Computed values

According to LDA, tetragonal carbon bisulfide in No. 136 (under an applied pressure of 1 GPa) (remark: without LO-TO splitting) has a top zone-centre optical mode of 1525 1/cm. Experiment gives CS2 (Cmce) at ambient pressure a highest zone-centre phonon of 1530 cm⁻¹ (ATR infrared). According to r2SCAN, rutile-type iridium(IV) oxide (uniaxial strain ε = +2% along [100]) (remark: without LO-TO splitting) has a top zone-centre optical mode of 748 1/cm. In the lab, unstrained IrO2 (rutile, P42/mnm) shows a highest zone-centre phonon of 752 cm⁻¹ (Raman scattering). At the r2SCAN level, orthorhombic TaNb5As2P4 in No. 44 ((001) biaxial strain, ε = -3%) (remark: without LO-TO splitting) shows a top zone-centre optical mode of 401 1/cm. At the HSE06 level, rhombohedral ordered Mg0.4Hg0.6S0.8Se0.2 in No. 160 (remark: without LO-TO splitting) shows a top zone-centre optical mode of 364 1/cm. At the PBEsol level, trigonal PbHg2ZnTe4 in No. 156 (remark: without LO-TO splitting) shows a top zone-centre optical mode of 166 1/cm. At the r²SCAN+rVV10 level, BaZnS2 in Pnma (remark: without LO-TO splitting) shows a top zone-centre optical mode of 371 1/cm. According to r2SCAN, orthorhombic LaMn2SiN in No. 63 (remark: without LO-TO splitting) has a top zone-centre optical mode of 620 1/cm. At the LDA level, zinc-blende Si0.5Ge0.5 in No. 216 (uniaxial strain ε = +3.6% along [001]) (remark: without LO-TO splitting) shows a top zone-centre optical mode of 406 1/cm. Measurements on Si0.5Ge0.5 (diamond-type random alloy, Fd-3m) find a highest zone-centre phonon of 490 cm⁻¹ (film, 300 K, Raman scattering). According to MACE-MPA-0 (machine-learned potential), monoclinic Ta3MoN4 in No. 10 (remark: without LO-TO splitting) has a top zone-centre optical mode of 533 1/cm. At the MACE-MPA-0 (machine-learned potential) level, tetragonal Co2AgNi in No. 123 (remark: without LO-TO splitting) shows a top zone-centre optical mode of 234 1/cm. According to r2SCAN, tetragonal ruthenium oxide in No. 136 (remark: without LO-TO splitting) has a top zone-centre optical mode of 711 1/cm. Experimentally, it has a highest zone-centre phonon of 716 cm⁻¹ (rutile, single crystal, B2g, highest of Raman-active modes only, Raman scattering). According to PBEsol, tetragonal Ca3Sc2Os in No. 123 (remark: without LO-TO splitting) has a top zone-centre optical mode of 294 1/cm.